{"formula": "NiHfH3", "sg": "Cmcm, No. 63", "xc": "r²SCAN", "highest vibration at Γ, without the longitudinal shift [cm⁻¹]": 1365, "lowest optical vibration [cm⁻¹]": 91, "frequency of H in step with its own copies [cm⁻¹]": 1109}
{"formula": "BiTlRb2F6", "sg": "Fm-3m, No. 225", "xc": "HSE", "calculated band gap [eV]": 3.80}
{"formula": "BiLaRa2O6", "sg": "C2/m, No. 12", "xc": "r²SCAN", "energy of formation [eV per atom]": -2.55}
{"formula": "Ca3NSb", "sg": "Pm-3m", "case": "-1.6% uniaxial strain along [001]", "xc": "LDA", "volume [Å³ per atom]": 21.2, "experimental value": "unstrained Ca3NSb (Pm-3m): volume 22.87 Å³/atom (diffraction)"}
{"formula": "gallium mononitride (GaN)", "xc": "GGA-PBE", "static permittivity": 10.9, "experimental value": "static permittivity 8.9 (wurtzite, 298 K)"}
{"formula": "CuBr", "sg": "Cmme", "xc": "HSE06+D3", "volume [Å³ per atom]": 24.0, "experimental value": "CuBr (F-43m): volume 23.03 Å³/atom (diffraction)"}
{"formula": "Y2CF", "sg": "P-3m1, No. 164", "xc": "r²SCAN", "energy of formation [eV per atom]": -1.83}
{"formula": "anatase-type zirconium(IV) oxide", "sg": "I41/amd, No. 141", "case": "-0.5% uniaxial strain along [001]", "xc": "GGA-PBEsol", "static permittivity": 15.6, "experimental value": "ZrO2 (phase not stated): static permittivity 25 (gate dielectric)"}
{"formula": "Al2NiRh", "sg": "P4/mmm, No. 123", "xc": "GGA-PBEsol", "density of states within about 0.2 eV of the Fermi level [states/eV per atom]": 0.414, "mean Fermi velocity [10⁵ m/s]": 4.836, "shear modulus (Hill average) [GPa]": 85.85, "Young's modulus (Hill average) [GPa]": 223.9, "elastic constant C11 [GPa]": 265.7, "elastic constant C12 [GPa]": 146.3}
{"formula": "B11 TiAg", "sg": "P4/nmm", "xc": "GGA-PBEsol", "volume [Å³ per atom]": 16.6, "experimental value": "TiAg (P4/mmm): volume 17.17 Å³/atom (diffraction)"}
{"formula": "hcp metallic silver", "xc": "GGA-PBEsol", "density of states within about 0.2 eV of the Fermi level [states/eV per atom]": 0.290, "mean Fermi velocity [10⁵ m/s]": 12.86, "Drude plasma energy (mean over directions) [eV]": 9.027, "Drude plasma energy (in the basal plane) [eV]": 9.018, "Drude plasma energy (along c) [eV]": 9.047, "resistivity times mean free path, ρλ (mean over directions) [10⁻¹⁶ Ω m²]": 8.225, "experimental value": "Ag (Fm-3m): plasma energy 9 eV (approximate, Drude plasma energy), plasma energy 9.1 eV (Drude model parameter), plasma energy 9.01 eV"}
{"formula": "Ti3HfO8", "sg": "Cmmm, No. 65", "case": "+0.75% biaxial strain in the (010) plane", "xc": "GFN1-xTB (tight binding)", "calculated smallest direct gap [eV]": 1.467}